r2SCAN shifted to the HSE06 gap gives Rb2PdF4 [P4/mmm] a n∞ of 1.51, a high-frequency dielectric constant ε∞ of 2.28, a real refractive index (589 nm) of 1.52, a long-wavelength birefringence of 0.030, an optical birefringence at 589 nm of 0.031 and an Abbe's number of 51. HSE06 predicts that the Hf–Zr complex (Hf_In–Zr_In) in bixbyite indium oxide (remark: shallow levels aren't counted) has a lowest-energy charge state throughout the bandgap of 2 e. r2SCAN with HSE06 band edges gives a missing Sr atom in double perovskite Sr₂MgUO₆ a (1+/1-) level relative to the valence band maximum of 1.07 eV, a (1+/1-) level's depth below the conduction band minimum of 2.96 eV, a (1-/2-) level relative to the valence band maximum of 1.07 eV and a (1-/2-) level's depth below the conduction band minimum of 2.96 eV. r²SCAN gives rhombohedral Ba-Ir-Ga compound BaIr₆Ga₁₂ [R-3m, rhombohedral] a gallium 4p occupation number per atom of 2.1 and an occupied Ga 4p band center relative to the Fermi level of -3.85 eV. HSE06 predicts that alpha-gallium oxide has a high-frequency dielectric constant ε∞ of 3.84, a refractive index of 1.96, a Δn of 0.028, an optical reflectivity at photon energies below Eg of 0.105 and an electronic polarizability of 5.60 Å³ per formula unit. As measured, it has an electronic permittivity of 3.69 (α, corundum). As measured, Ga2O3 (R-3c) has a refractive index of 2.01 (film, 269 nm, at 633 nm, spectroscopic ellipsometry). r²SCAN gives monoclinic AlBiO₃ (aluminum bismuth oxide) [C2/m, monoclinic] (+2% biaxial strain in the (001) plane, other dimensions held) a lowest zone-center optical phonon frequency (negative if imaginary) of 70.18 1/cm. r²SCAN gives monoclinic La-Mg-Ni compound La₄MgNi₂ [Cc, monoclinic] a Bader volume averaged over La sites of 28.5 Å3, a Bader volume averaged over Mg sites of 21.7 Å3 and a Bader volume averaged over Ni sites of 28.5 Å3. r2SCAN+D3(BJ) gives orthorhombic GaSF [Amm2, orthorhombic] (remark: doubtful: it relaxed to a cell whose proportions differ from the given one's by over 8%) an atomic volume of 18.5 Å^3/atom.